Calculated properties

With GGA-PBEsol, we obtain for Re2OsSi2 (I4/mmm, No. 139) a volume of 13.1 Å³ per atom. Calculations on C15 TaV2 (Fd-3m) (at 6 GPa) with GGA-PBE yield a density of states within about 0.2 eV of the Fermi level of 1.324 states/eV per atom. With r2SCAN+rVV10, we obtain for Ra3IBr5 (Imm2, No. 44) an energy of formation of -2.40 eV per atom. Calculations on TiMoN2 (P-6m2, No. 187) with PET-OMat-S (machine-learned potential) yield a volume of 9.9 Å³ per atom. Calculations on Li5NS (P4/mmm) with r2SCAN+rVV10 yield a density of 1.80 g/cm³, an energy above competing phases of 17 meV/atom and a cohesive energy of 3.18 eV/atom. With r²SCAN, we obtain for CaYS2 (R-3m, No. 166) a volume of 21.9 Å³ per atom. With linear response in PBEsol, we obtain for MgRh6P4 (P-6m2, No. 187) an electron-phonon coupling λ of 0.45. With r2SCAN+U, we obtain for cobalt(II) oxide (P42/mmc, No. 131) a density of 5.33 g/cm³ and an energy above competing phases of 206 meV/atom. In the lab, CoO (rock salt, Fm-3m) shows a density of 6.438 g/cm³ (299 K, X-ray density). With r2SCAN+rVV10, we obtain for Zr2FeP2 (P63mc, No. 186) a net moment of 0.00 μB per atom. Calculations on NbO2F (P3m1) with r²SCAN yield a volume of 16.4 Å³ per atom. Calculations on InGaN2 (P3m1, No. 156) (-1.2% (0001) biaxial strain) with GGA-PBEsol yield a mean electron mass of 0.05 electron masses. With GGA-PBE, we obtain for rutile-type osmium dioxide a density of 11.32 g/cm³, an energy above competing phases of 2 meV/atom, a cohesive energy of 5.78 eV/atom and a states at Fermi level of 0.47 per eV per atom. When OsO2 (P42/mnm) is measured, the density is 11.4 g/cm³ (tetragonal, 298 K) and the cohesive energy is 5.47 eV per atom (heats of formation). Calculations on NaNbO2 (P63/mmc, No. 194) (temperature: 300, bands: hse06, carriers: holes, doping: 19) with strained cells' levels (r2SCAN, without spin-orbit coupling) yield a holes' deformation potential of 3.0 eV. With GGA-PBE, we obtain for VMoN2 (Imm2, No. 44) a theoretical band gap of 0.00 eV. Calculations on B2 cobalt aluminide (Pm-3m, No. 221) (+2% uniaxial deformation along [001]) with SevenNet-l3i5 (machine-learned potential) yield a volume of 11.7 Å³ per atom. With r²SCAN, we obtain for CsTaB2O6 (Pmn21) an electronic permittivity by r2SCAN of 3.21. Calculations on TiMo2 (I4/mmm, No. 139) with GGA-PBEsol (remark: without LO-TO splitting) yield a top optical phonon of 264 cm⁻¹. Calculations on Cu2SbS4 (P-3m1, No. 164) with r²SCAN yield a net moment of 0.00 μB per atom. With Buckingham (force field), we obtain for anatase titanium dioxide (remark: without LO-TO splitting) a top optical phonon of 825 cm⁻¹. As measured, it has a highest zone-centre phonon of 639 cm⁻¹ (anatase, powder, Raman). Calculations on ZnHgSe2 (P3m1, No. 156) with GGA-PBEsol yield a volume of 25.6 Å³ per atom. Calculations on a sheet of W2S3Se (C2/m, No. 12) (thickness of 2 layers) with PBE+D3(BJ) yield a cleavage energy of 0.58 J/m². With Stillinger-Weber (force field), we obtain for Zn2SeS (Cm) a volume of 21.5 Å³ per atom. With r²SCAN, we obtain for Ni3Si7 (Im-3m, No. 229) an energy of formation of -0.02 eV per atom. With r²SCAN, we obtain for LaGd2Au2 (Pbam, No. 55) a volume of 27.1 Å³ per atom.